Calculated properties

r2SCAN meta-GGA run on Sc3PdAl3Si2 (space group P-62m) finished: bulk modulus = 115 GPa
r2SCAN+U run on NbWO4 (space group Cmmm) finished: bulk modulus = 231 GPa
r2SCAN+rVV10 run on CdZnGe2P4 (space group I-4) finished: bulk modulus = 81 GPa
r2SCAN meta-GGA run on Hf3NbSn2C2 (space group P3m1) finished: bulk modulus = 155 GPa
r2SCAN meta-GGA run on Ca21Bi8Br18 (space group Fm-3m) finished: bulk modulus = 22 GPa
r2SCAN meta-GGA run on scheelite-type rubidium perrhenate finished: bulk modulus = 22 GPa; vs measured: bulk modulus = 19.5 GPa (synchrotron powder XRD in a diamond-anvil cell)
DFT (PBEsol) run on Cs2PdF6 (space group Fm-3m), on the lattice of Fr2PdF6 finished: bulk modulus = 12 GPa
r2SCAN+U run on Zn2FeIrO6 (space group P21/c) finished: bulk modulus = 203 GPa
r2SCAN meta-GGA run on Ru2GaGe (space group P4/mmm) finished: bulk modulus = 227 GPa
r2SCAN+rVV10 run on Ba3Pt4Sb4 (space group Immm) finished: bulk modulus = 79 GPa
r2SCAN meta-GGA run on BaMgPdPtO6 (space group P-31m) finished: bulk modulus = 97 GPa
r2SCAN meta-GGA run on Mg6Zn7 (space group R-3m) finished: bulk modulus = 63 GPa
r2SCAN meta-GGA run on Sc6NiRu5 (space group Immm) finished: bulk modulus = 145 GPa
DFT (PBEsol) run on ThPt3 (space group P63/mmc) finished: bulk modulus = 199 GPa
r2SCAN meta-GGA run on Sc6Mg5Al (space group Cmmm) finished: bulk modulus = 56 GPa
r2SCAN meta-GGA run on CaPdZn (space group Pnma) finished: bulk modulus = 72 GPa
r2SCAN meta-GGA run on Ba4Mg3Li (space group P4/mmm) finished: bulk modulus = 14 GPa
r2SCAN meta-GGA run on ordered Hf0.75Ti0.25Fe (space group P4/mmm) finished: bulk modulus = 186 GPa
RPA run on A-lanthanum oxide, with r2SCAN cell and atomic positions (remark: Reuss's bound; only a stand-in for this quantity) finished: bulk modulus = 118 GPa; vs measured: bulk modulus = 113 GPa (A-type hexagonal)
r2SCAN meta-GGA run on niobium diphosphide (NbP2) (space group C2/m) finished: bulk modulus = 160 GPa
r2SCAN meta-GGA run on Ag3ZnIn8 (space group Pm-3m) finished: bulk modulus = 53 GPa
r2SCAN meta-GGA run on CdPuO4 (space group Cmmm) finished: bulk modulus = 127 GPa
HSE06 hybrid DFT run on NbFeIr6 (space group P-6m2) (remark: not the ground state) finished: bulk modulus = 334 GPa
r2SCAN meta-GGA run on LiTcP (space group P4/nmm) finished: bulk modulus = 90 GPa
r2SCAN meta-GGA run on Ca2MgN2 (space group P21/c) finished: bulk modulus = 63 GPa
r2SCAN meta-GGA run on Li2PbCd13Se16 (space group I-42m) finished: bulk modulus = 43 GPa
r2SCAN+rVV10 run on Sr4As2O (space group I4/mmm) finished: bulk modulus = 53 GPa
DFT (PBEsol) run on sodium zinc antimonide (NaZnSb) (space group P-6m2) finished: bulk modulus = 30 GPa
r2SCAN meta-GGA run on Cr3C2 (space group Pnma) finished: bulk modulus = 233 GPa; vs measured: bulk modulus = 292 GPa (powder, synchrotron XRD in a diamond anvil cell to 44.5 GPa)
r2SCAN meta-GGA run on La2NiAuN (space group P4/mmm) finished: bulk modulus = 102 GPa
r2SCAN+U run on ScCrO3 (space group Pnma) finished: bulk modulus = 217 GPa
r2SCAN meta-GGA run on LaZrAs2 (space group R-3m) finished: bulk modulus = 95 GPa